{"formula": "Ga₂BaGe₂O₈", "sg": "P2₁/c", "case": "Si_Ga center, Wyck. 4e, frac. coords [0.07, 0.69, 0.06]", "xc": "DD-RSH-CAM", "remark": "further charges may be stable", "ε(1+/1−) − E_v [eV]": 7.16, "E_c − ε(1+/1−) [eV]": 0.65}
{"formula": "NaBr·2H₂O", "sg": "P2₁/c", "case": "Gd_Na center", "xc": "r2SCAN+rVV10 with HSE06 band edges", "remark": "further charges may be stable", "N_unpaired (excluding 4f, q = +2)": 0.00, "N_unpaired (excluding 4f, q = +1)": 1, "N_unpaired (excluding 4f, q = 0)": 0.00}
{"formula": "In₂Ba₃P₄", "sg": "C2/c", "case": "n-type carriers", "xc": "HSE06 + SOC", "Seebeck coefficient S at T = 600 K and doping concentration 1e+18 cm⁻³ [uV/K]": -657, "Seebeck coefficient S at T = 600 K and doping concentration 1e+19 cm⁻³ [uV/K]": -460, "Seebeck coefficient S at T = 600 K and doping concentration 1e+20 cm⁻³ [uV/K]": -273, "Seebeck coefficient S at T = 600 K and doping concentration 1e+21 cm⁻³ [uV/K]": -112}
{"formula": "Pt₅RhNi₄", "sg": "P4/mmm", "xc": "r²SCAN", "electronic density of states at the Fermi level N(E_F) [per eV per atom]": 0.99}
{"formula": "GaSc₂N₃", "sg": "P3m1", "xc": "r²SCAN", "remark": "the magnetic order is undecided", "net magnetic moment μ [μB/atom]": 0.01}
{"formula": "IrPb on amorphous SiO2", "xc": "r2SCAN with HSE06 band edges", "remark": "a learned potential made the glass; doubtful", "φ_Bp [eV]": 5.25}
{"formula": "Al₂Cr₃Ge₄", "sg": "Fdd2", "xc": "r²SCAN", "formation energy per atom [eV per atom]": 0.03}
{"formula": "Ta/InP (110) Schottky contact", "xc": "r²SCAN", "specific interface energy γ_i [J/m2]": -0.50}
{"formula": "Au₃Sr₄Sb", "sg": "I4/mmm", "case": "-2% (001) biaxial strain", "xc": "r²SCAN", "lattice parameter along the a axis [Å]": 5.390, "c lattice constant [Å]": 15.67, "ρ [g/cm³]": 7.755, "average distance from each atom to its closest neighbor [Å]": 3.287, "shortest Sb–neighbor distance in the first coordination shell [Å]": 3.352, "maximum first-shell Sb–neighbour separation r_max [Å]": 3.352}
{"formula": "Sn₂HfGeO₈", "sg": "C2/m", "xc": "LDA", "remark": "doubtful: it includes the strain energy of another functional's geometry", "formation energy per atom [eV per atom]": -2.44}
{"formula": "FeSbO4", "sg": "Cmmm", "xc": "r2SCAN+U", "relative change in magnetic moment per unit volumetric strain, (dM/M)/(dV/V)": 0.00, "incompressibility K [GPa]": 196}
{"formula": "Co6Cu2FeNi", "sg": "Amm2", "xc": "EAM (force field)", "min. optical phonon freq. at Γ (imag. as negative) [1/cm]": 60.45}
{"formula": "ZrBaSb₂O₈", "sg": "P-3m1", "xc": "r²SCAN", "remark": "without LO-TO splitting", "highest phonon wavenumber at q = 0 (without LO–TO splitting) [1/cm]": 924}
{"formula": "C7H10O5", "sg": "P1", "xc": "r2SCAN+rVV10", "remark": "doubtful", "volume [Å^3/atom]": 8.3, "measured": "volume = 8.71 Å³/atom (100 K, diffraction)"}
{"formula": "Li2PbUCl8", "sg": "P-1", "xc": "r2SCAN+U", "energy above the hull (EAH) [meV/atom]": 34, "ρ [g/cm³]": 3.56}
{"formula": "FeNi2Pd9", "sg": "P4/mmm", "xc": "r²SCAN", "cohesive energy per atom [eV per atom]": 4.27, "ρ [g/cm³]": 11.08}